DFT results

1. tetragonal RbAu4In2 [I4/mcm]: r2SCAN meta-GGA unsigned quadrupole coupling constant (QCC) of In 263 MHz, frequency of the uppermost In NQR line 43.1 MHz
2. tetragonal Ag2MnSiS4 [I-42m], spin-parallel state: B3LYP maximum spin magnetic moment on a single atom 4.202 Bohr magnetons
3. monoclinic Ag3TeSe2 [P2_1/m]: r2SCAN+rVV10 DOS at E_F with SOC 0.37 per eV per atom
4. tetragonal ScAg3 [I4/mmm]: r2SCAN meta-GGA net spin moment 0.00 μ_B/atom
5. tetragonal Sr2Li2SSeF2 [P4mm]: AM05 (remark: doubtful) hole effective mass m_h* harmonically averaged over directions 0.829 m₀
6. Ba2PdSe [Cmcm]: r2SCAN+rVV10 real part of the dielectric function at 633 nm 5.7, imaginary dielectric function ε_2(633 nm) 4.8
7. trigonal Y2CuAgGa2 [P3m1]: r2SCAN meta-GGA yttrium 4d occupation number per atom 2.1, centre of gravity of the occupied Y 4d states with respect to the Fermi energy -2.32 eV, copper 3d occupation number per atom 9.7, centre of gravity of the occupied Cu 3d states with respect to the Fermi energy -3.16 eV, silver 4d occupation number per atom 9.7, centre of gravity of the occupied Ag 4d states with respect to the Fermi energy -5.44 eV
8. MgTaCoRu [F-43m]: r2SCAN meta-GGA interband imaginary permittivity ε″ at 3 eV 23, interband imaginary permittivity ε″ at 5 eV 9.9
9. 24R-SiC: r2SCAN meta-GGA elastic constant C11 523 GPa, elastic constant C12 109 GPa, elastic constant C13 52.0 GPa, elastic constant C33 575 GPa, elastic constant C44 176 GPa, elastic constant C14 -14.1 GPa
10. Fe2CoAl2B2 [Cmmm]: r2SCAN meta-GGA E_form -0.38 eV per atom
11. rhombohedral Y3Cu8In [R3m]: r2SCAN meta-GGA smallest copper–copper separation d_min 2.53 Å, first-neighbor distance r(Cu–In) 2.96 Å, first-neighbor distance r(Y–Cu) 2.96 Å
12. trigonal ZrTaN2 [P-3m1]: DFT (PBEsol) stiffness matrix element C13 159.3 GPa, stiffness matrix element C33 651.4 GPa, stiffness matrix element C44 187.9 GPa, ν (Hill average) 0.226, longitudinal acoustic velocity (polycrystalline average) 7.077 km/s, transverse elastic wave velocity in the polycrystal 4.213 km/s
13. cubic ordered AlSb0.25As0.75 [P-43m], Al vacancy diffusion, ion charge: 3, path: the easiest: HSE06 on a learned potential's paths migration energy ΔE_m 1.53 eV
14. monoclinic Bi2MnSe4 [C2/m]: r2SCAN+rVV10 largest sphere-integrated spin magnetisation 4.38 Bohr magnetons; vs experimental value: ordered moment = 3.45 μB (single crystal, for Mn, 4.2 K, single-crystal neutron diffraction)
15. MgZn2S3 [P3m1], -0.5% biaxial strain in the (0001) plane: r2SCAN meta-GGA energy relative to the unstrained structure 0.505 meV atom⁻¹, mean biaxial stress (tension positive) -0.721 GPa
16. tetragonal Nd2MgNi2 [P4/mbm]: r2SCAN, from the Fermi surface directionally averaged Drude plasma energy 3.23 eV